Simulation summary

rock-salt lanthanum monophosphide (Fm-3m), pressurized to 4 GPa | PBE+rVV10L (remark: without LO-TO splitting) | highest zone-center phonon: 179 cm⁻¹
Ti2ReNi (Fm-3m) | r2SCAN | calculated band gap: 0.00 eV
rhombohedral yttrium oxide fluoride (R-3m) | r²SCAN+D4 | magnetic moment: 0.00 μB per atom
CoMn2Ge2 (P-6m2) | r2SCAN | density: 7.14 g/cm³ | cohesive energy: 3.95 eV/atom | states at Fermi level: 0.412 per eV per atom
MgLi2Si (P6_3/mmc) | r2SCAN | magnetic moment: 0.00 μB per atom
BaGeTeO6 (P312) | r²SCAN+rVV10 | calculated band gap: 3.94 eV
L12 Pt3Y (Pm-3m) | r2SCAN | lowest optical phonon at the zone centre (negative if imaginary): 118.3 cm⁻¹ | electron-phonon coupling constant λ: 0.277 | electrons' mean free path at 300 K: 11.40 nm
aluminium nitride (AlN) | SevenNet-l3i5 (machine-learned potential) | elastic constant C44: 109.9 GPa | Poisson's ratio (Hill average): 0.257 | Vickers hardness (empirical estimate): 17.34 GPa | longitudinal speed of sound in a polycrystal: 10.47 km/s | transverse speed of sound in a polycrystal: 5.989 km/s | elastic Debye temperature: 901.0 K; vs measured: C44 120 GPa (wurtzite, 300 K), Poisson's ratio 0.25 (hexagonal, ceramic), Knoop hardness 1200 kgf/mm² (wurtzite, 300 K), longitudinal speed of sound 10.92 km/s (single crystal, average of measured single-crystal elastic constants), transverse speed of sound 6.4 km/s (from the single-crystal elastic constants), Debye temperature 966 K (single crystal, from elastic constants, average of measured single-crystal elastic constants)
RhFe2Ge (F-43m) | PBE | density: 9.26 g/cm³ | energy above competing phases: 70 meV/atom | cohesive energy: 5.02 eV/atom | states at Fermi level: 0.41 per eV per atom
B2 TiRu (Pm-3m) | PBEsol | density of states within about 0.4 eV of the Fermi level: 0.286 states/eV per atom | shear modulus (Hill average): 116.1 GPa | Young's modulus (Hill average): 298.9 GPa | elastic constant C11: 446.7 GPa | elastic constant C12: 128.6 GPa | elastic constant C44: 93.80 GPa
CdHgS2 (R3m) | PBEsol | volume: 25.1 Å³ per atom
silver tetrachloropalladate(II) (Ag2PdCl4) (P4/mmm) | HSE06 | calculated least direct gap: 2.33 eV
AgBaSeF (P4/nmm) | r²SCANh | volume: 22.4 Å³ per atom
potassium lanthanum double tungstate (KLaW2O8) (I-4) | HSE06 | calculated least direct gap: 5.79 eV | density: 6.23 g/cm³ | energy above competing phases: 18 meV/atom
YIr3Al2 (P6/mmm) | a learned potential, which relaxed it where DFT didn't | volume, as a learned potential alone relaxes it: 16.66 Å³ per atom | formation energy, as a learned potential alone relaxes it: -0.851 eV per atom | energy above rivals, as a learned potential alone relaxes it: 117 meV per atom
IrCu2Nb (P4/mmm) | PBEsol | density: 12.48 g/cm³ | mean distance to the nearest neighbour: 2.620 Å | lattice constant a: 3.706 Å | lattice constant c: 3.993 Å | mean distance from the Cu site to its 12 nearest neighbours: 2.689 Å
bismuth orthoborate (BiBO3) (R3m) | r2SCAN | formation energy: -1.94 eV per atom
Na3Ni2RuO6 (C2/m) | r²SCAN+U | volume: 10.5 Å³ per atom
Ta5NbC6 (P-3m1) | r2SCAN | calculated band gap: 0.00 eV
Mg7LaKAs6 (R3) | r2SCAN | density: 3.70 g/cm³ | energy above competing phases: 19 meV/atom | cohesive energy: 3.19 eV/atom
4H-SiC grown at T = 1950 °C with anion share 0.3 and doped with Al to 10^20.5 cm^-3 | r²SCAN | log10 of the holes per cm³: 20.50 | acceptor level: 0.160 eV | supersaturation: 0.173 eV
selenium monosulfide (SeS) (C2) | G₀W₀@r²SCAN (with r²SCAN's spin-orbit coupling added) | calculated least direct gap by G0W0 with spin-orbit coupling: 2.59 eV | calculated excess of the least direct gap over the band gap by G0W0 with spin-orbit coupling: 0.22 eV
Ta2VB6 (P6/mmm), interstitial H | r2SCAN | binding energy of one added H atom: -2.40 eV | volume that one added H atom takes up: 2.9 Å³ | change of the cell's net moment with one H atom added: 0.15 μB
K2PdI4 (P4/mmm) | r²SCAN+rVV10 | density: 4.05 g/cm³ | energy above competing phases: 34 meV/atom | cohesive energy: 2.78 eV/atom
CsZnIn2Sb3 (P42/mmc) | r²SCAN+rVV10 | volume: 35.1 Å³ per atom
zinc telluride (ZnTe) | PBE+SOC | volume: 30.3 Å³ per atom; vs measured: volume 28.08 Å³/atom (diffraction)
SnGaSrH (P3m1) | HSE06 | formation energy: -0.51 eV per atom
Ni2Mn (Pnma), double counting: fixed, kelvin: 600 | PBEsol+DMFT at 600 K with a fixed double counting | magnetic ions' share of the states at the poorer edge of the gap by DMFT, taken as 0 if there is no gap or a wide band sets it: 0.0 % | mean lasting moment of the Mn atoms by DMFT: 3.5 μB
CuLaBaO4 (I4mm) | r2SCAN | magnetic moment: 0.00 μB per atom
La4Te3 (I-43d) | r²SCAN+rVV10 | volume: 31.5 Å³ per atom
sodium ferrite (NaFeO2) (Pmc2_1) | r²SCAN+U | magnetic moment: 0.00 μB per atom; vs measured: NaFeO2 (R-3m): saturation moment per atom 1.25 μB (in a saturating field, pulsed-field magnetization to 25 T)
Sn2AuAg (P-3m1) | r2SCAN | lowest optical phonon at the zone centre (negative if imaginary): 62.71 cm⁻¹